Calculated properties

BaInGa3 (I-4m2, No. 119) by hybrid DFT (HSE06) => ΔE_f -0.46 eV per atom
Cs4Zr15C12O6 (P-3, No. 147) by r²SCAN+rVV10 => ΔE_f -1.57 eV per atom
K4Ba4As3P (P-43m, No. 215) by PBEsol+D3(BJ) (remark: doubtful: it includes the strain energy of another functional's geometry) => ΔE_f -0.74 eV per atom
body-centered cubic Ba by r²SCAN+rVV10 => ΔE_f 0.00 eV per atom
CsPmCdSe3 (Cmcm, No. 63) by r²SCAN+rVV10 => ΔE_f -1.61 eV per atom
cubic AlSb by HSEsol => ΔE_f -0.26 eV per atom; vs experiment: formation enthalpy -50.4 kJ/mol (298 K, tabulated standard enthalpy)
Ta2NbIr (Fm-3m, No. 225) by hybrid DFT (HSE06) (remark: doubtful: it includes the strain energy of another functional's geometry) => ΔE_f -0.52 eV per atom
LiLa2NbO6 (P21/c) by WC (remark: doubtful: it includes the strain energy of another functional's geometry) => ΔE_f -3.22 eV per atom
Y2Ni2O7 (Fd-3m, No. 227) by DFT (r2SCAN) => ΔE_f -2.28 eV per atom
CrNb2Te6 (P-1, No. 2) by r²SCAN+rVV10 => ΔE_f -0.45 eV per atom
BaSrMnZn2As2O2 (I4mm, No. 107) by DFT (r2SCAN) => ΔE_f -1.56 eV per atom
VCo2Si (Fm-3m) by PET-OMat-S (machine-learned potential) => ΔE_f -0.43 eV per atom
KAmW2O8 (C2/m, No. 12) by DFT (r2SCAN) => ΔE_f -2.64 eV per atom
CsRbNiO2 (Cmcm, No. 63) by hybrid DFT (HSE06) => ΔE_f -1.27 eV per atom
Ti3Zn2Cd (Cmmm) by r²SCAN+D3(BJ) => ΔE_f -0.18 eV per atom
K2N2Cl (C2/m) by DFT (r2SCAN) => ΔE_f -0.98 eV per atom
BAs3O6 (P21, No. 4) by DFT (r2SCAN) => ΔE_f -1.54 eV per atom
Tb2SnSe4 (P2/m) by r²SCAN+rVV10 => ΔE_f -1.65 eV per atom
BaGe2Te2Se3 (I41/amd, No. 141) by r²SCAN+rVV10 => ΔE_f -0.72 eV per atom
Ba2SnPb3O6 (P1, No. 1) by DFT (r2SCAN) => ΔE_f -1.85 eV per atom
PdGaCl6 (P-1, No. 2) by PET-OMAD-S (machine-learned potential) => ΔE_f -0.67 eV per atom
Ba2Zn3Se5 (Pca21, No. 29) by DFT (r2SCAN) => ΔE_f -1.44 eV per atom
PtGeTe (Pca21, No. 29) by DFT-PBEsol => ΔE_f -0.50 eV per atom
NaIn(PO4)F (C2/c, No. 15) by DFT (r2SCAN) => ΔE_f -2.45 eV per atom
BaGa3Al4 (P4/mmm, No. 123) by r²SCAN+D4 => ΔE_f -0.25 eV per atom
V3C (Pnma, No. 62) by DFT-PBEsol => ΔE_f -0.39 eV per atom
Li2CrPoO6 (R3) by DFT (r2SCAN) => ΔE_f -1.65 eV per atom
Cs2MgZnAg2Se4 (C222, No. 21) by vdW-DF-cx => ΔE_f -0.85 eV per atom
K2MgH4 (I4/mmm, No. 139) by SevenNet-0 (machine-learned potential) => ΔE_f -0.30 eV per atom
Mg3GeI8 (R-3m, No. 166) by r²SCAN+rVV10 => ΔE_f -0.99 eV per atom
C20H30N4O10 (P-1, No. 2) by r²SCAN+rVV10 => ΔE_f -0.46 eV per atom
CsYIn2Cl6 (R3, No. 146) by MS1 => ΔE_f -1.73 eV per atom